{"formula": "Al5SbAs4", "sg": "No. 82", "xc": "r2SCAN+rVV10", "shear modulus [GPa]": 42, "Young's modulus [GPa]": 105}
{"formula": "La3Ge3Br2", "sg": "No. 12", "xc": "r2SCAN+rVV10", "shear modulus [GPa]": 34.2, "Young's modulus [GPa]": 86.5, "Poisson ratio": 0.26, "density [g/cm³]": 6.05, "hydrostatic bulk modulus [GPa]": 60.8, "universal anisotropy index": 0.30}
{"formula": "yttrium orthoborate", "sg": "No. 62", "xc": "r2SCAN", "shear modulus [GPa]": 55, "Young's modulus [GPa]": 145}
{"formula": "disilver dimolybdate", "sg": "No. 2", "xc": "r2SCAN+U", "shear modulus [GPa]": 18, "Young's modulus [GPa]": 49}
{"formula": "scheelite-type rubidium perrhenate", "xc": "r2SCAN", "shear modulus [GPa]": 10.6, "Young's modulus [GPa]": 27.6, "Poisson ratio": 0.30, "density [g/cm³]": 4.95, "hydrostatic bulk modulus [GPa]": 22.4, "universal anisotropy index": 0.58, "observed": "density = 4.99 g/cm³ (H0_4), bulk modulus = 19.5 GPa (synchrotron powder XRD in a diamond-anvil cell)"}
{"formula": "Ta2Se3", "sg": "C2/m", "xc": "r2SCAN+rVV10", "shear modulus [GPa]": 31.8, "Young's modulus [GPa]": 79.4, "Poisson ratio": 0.25, "density [g/cm³]": 8.95, "hydrostatic bulk modulus [GPa]": 36.9, "universal anisotropy index": 9.7, "observed": "Ta2Se3 (Mo2S3 type, P21/m): density = 10.04 g/cm³ (X-ray density, X-ray diffraction)"}
{"formula": "B2 ruthenium monoaluminide", "sg": "No. 221", "xc": "r2SCAN", "shear modulus [GPa]": 116, "Young's modulus [GPa]": 297, "Poisson ratio": 0.28, "density [g/cm³]": 8.02, "hydrostatic bulk modulus [GPa]": 223, "universal anisotropy index": 0.16, "observed": "shear modulus = 106 GPa (polycrystal, experimental column of Table 8), Young's modulus = 271 GPa (polycrystal, experimental column of Table 8), Poisson's ratio = 0.28 (polycrystal, experimental column of Table 8), density = 7.95 g/cm³ (B2), bulk modulus = 208 GPa (polycrystal, experimental column of Table 8)"}
{"formula": "KMnBi", "sg": "P4/nmm", "xc": "r2SCAN+rVV10", "shear modulus [GPa]": 15.3, "Young's modulus [GPa]": 38.2, "Poisson ratio": 0.25, "density [g/cm³]": 5.48, "hydrostatic bulk modulus [GPa]": 25.1, "universal anisotropy index": 0.75}
{"formula": "Ir3Zr2Hf", "sg": "No. 71", "xc": "r2SCAN", "shear modulus [GPa]": 79.0, "Young's modulus [GPa]": 210, "Poisson ratio": 0.33, "density [g/cm³]": 14.3, "hydrostatic bulk modulus [GPa]": 203, "universal anisotropy index": 0.50}
{"formula": "trippkeite copper(II) metaarsenite", "xc": "r2SCAN", "shear modulus [GPa]": 16.9, "Young's modulus [GPa]": 43.7, "Poisson ratio": 0.29, "density [g/cm³]": 4.41, "hydrostatic bulk modulus [GPa]": 29.7, "universal anisotropy index": 6.1, "observed": "density = 4.49 g/cm³ (trippkeite, single crystal)"}
{"formula": "CaAu8Zn2", "sg": "C2/m", "xc": "r2SCAN", "shear modulus [GPa]": 24.4, "Young's modulus [GPa]": 68.2, "Poisson ratio": 0.40, "density [g/cm³]": 14.9, "hydrostatic bulk modulus [GPa]": 104, "universal anisotropy index": 3.7}
{"formula": "YVO3", "sg": "Pnma", "xc": "r2SCAN+U", "shear modulus [GPa]": 94, "Young's modulus [GPa]": 243}
{"formula": "2H-BaMnO3", "sg": "P63/mmc", "xc": "r2SCAN+U", "shear modulus [GPa]": 26.3, "Young's modulus [GPa]": 72.1, "Poisson ratio": 0.37, "density [g/cm³]": 5.83, "hydrostatic bulk modulus [GPa]": 91.7, "universal anisotropy index": 20, "observed": "BaMnO3 (β, hexagonal, P63/mmc): density = 6.11 g/cm³ (X-ray density)"}
{"formula": "La2SbSe", "sg": "R-3m", "xc": "r2SCAN+rVV10", "shear modulus [GPa]": 36.0, "Young's modulus [GPa]": 91.3, "Poisson ratio": 0.27, "density [g/cm³]": 6.33, "hydrostatic bulk modulus [GPa]": 65.2, "universal anisotropy index": 1.9}
{"formula": "Ti5CN4", "sg": "No. 166", "xc": "r2SCAN", "shear modulus [GPa]": 205, "Young's modulus [GPa]": 498, "observed": "Ti5CN4 (alloy, Fm-3m): Young's modulus = 451 GPa (298 K, sound velocity)"}
{"formula": "BaB2S6", "sg": "Cmce", "xc": "r2SCAN", "shear modulus [GPa]": 16.3, "Young's modulus [GPa]": 41.9, "Poisson ratio": 0.28, "density [g/cm³]": 3.01, "hydrostatic bulk modulus [GPa]": 27.0, "universal anisotropy index": 5.8}
{"formula": "diyttrium triselenide", "sg": "No. 70", "xc": "r2SCAN", "shear modulus [GPa]": 28, "Young's modulus [GPa]": 70}
{"formula": "Co2BaF6", "sg": "No. 162", "xc": "r2SCAN+U", "shear modulus [GPa]": 21.0, "Young's modulus [GPa]": 57.3, "Poisson ratio": 0.36, "density [g/cm³]": 4.33, "hydrostatic bulk modulus [GPa]": 68.6, "universal anisotropy index": 1.6}
{"formula": "ZrHfC2", "sg": "No. 123", "xc": "r2SCAN", "shear modulus [GPa]": 184, "Young's modulus [GPa]": 439}
{"formula": "Mg2Mn2VO5", "sg": "Immm", "xc": "r2SCAN+U", "shear modulus [GPa]": 97, "Young's modulus [GPa]": 244}
{"formula": "CoCuF6", "sg": "No. 12", "xc": "r2SCAN+U+rVV10", "shear modulus [GPa]": 38.5, "Young's modulus [GPa]": 95.3, "Poisson ratio": 0.24, "density [g/cm³]": 4.35, "hydrostatic bulk modulus [GPa]": 39.5, "universal anisotropy index": 6.3}
{"formula": "Pt6La2Ge", "sg": "No. 12", "xc": "r2SCAN", "shear modulus [GPa]": 48.3, "Young's modulus [GPa]": 132, "Poisson ratio": 0.36, "density [g/cm³]": 14.7, "hydrostatic bulk modulus [GPa]": 157, "universal anisotropy index": 0.50}
{"formula": "Pt7ScLa2P3", "sg": "No. 119", "xc": "r2SCAN", "shear modulus [GPa]": 60.0, "Young's modulus [GPa]": 161, "Poisson ratio": 0.34, "density [g/cm³]": 12.7, "hydrostatic bulk modulus [GPa]": 167, "universal anisotropy index": 0.35}
{"formula": "PtRhNi4", "sg": "No. 123", "xc": "r2SCAN", "shear modulus [GPa]": 102, "Young's modulus [GPa]": 265, "Poisson ratio": 0.30, "density [g/cm³]": 12.2, "hydrostatic bulk modulus [GPa]": 226, "universal anisotropy index": 0.65}
{"formula": "AlHg2CuTe4", "sg": "No. 121", "xc": "r2SCAN+rVV10", "shear modulus [GPa]": 18, "Young's modulus [GPa]": 48}
{"formula": "V3As2", "sg": "No. 83", "xc": "r2SCAN", "shear modulus [GPa]": 79.1, "Young's modulus [GPa]": 190, "Poisson ratio": 0.20, "density [g/cm³]": 6.67, "hydrostatic bulk modulus [GPa]": 104, "universal anisotropy index": 0.24}
{"formula": "Co7Ge", "sg": "No. 225", "xc": "r2SCAN", "shear modulus [GPa]": 73, "Young's modulus [GPa]": 193}
{"formula": "Sr2Pt3In4", "sg": "P-62m", "xc": "r2SCAN", "shear modulus [GPa]": 24, "Young's modulus [GPa]": 66}
{"formula": "Al5Ru6Ta", "sg": "No. 65", "xc": "r2SCAN", "shear modulus [GPa]": 122, "Young's modulus [GPa]": 311, "Poisson ratio": 0.28, "density [g/cm³]": 9.32, "hydrostatic bulk modulus [GPa]": 232, "universal anisotropy index": 0.03}
{"formula": "EuZnSi", "sg": "P63/mmc", "xc": "r2SCAN", "shear modulus [GPa]": 48.3, "Young's modulus [GPa]": 114, "Poisson ratio": 0.18, "density [g/cm³]": 6.17, "hydrostatic bulk modulus [GPa]": 56.9, "universal anisotropy index": 0.51}
{"formula": "ZnCdSi2P4", "sg": "No. 82", "xc": "r2SCAN", "shear modulus [GPa]": 50.0, "Young's modulus [GPa]": 126, "Poisson ratio": 0.26, "density [g/cm³]": 3.70, "hydrostatic bulk modulus [GPa]": 87.7, "universal anisotropy index": 0.56}
{"formula": "GaSc6Si2", "sg": "No. 71", "xc": "r2SCAN", "shear modulus [GPa]": 52.7, "Young's modulus [GPa]": 130, "Poisson ratio": 0.23, "density [g/cm³]": 3.56, "hydrostatic bulk modulus [GPa]": 81.3, "universal anisotropy index": 0.18}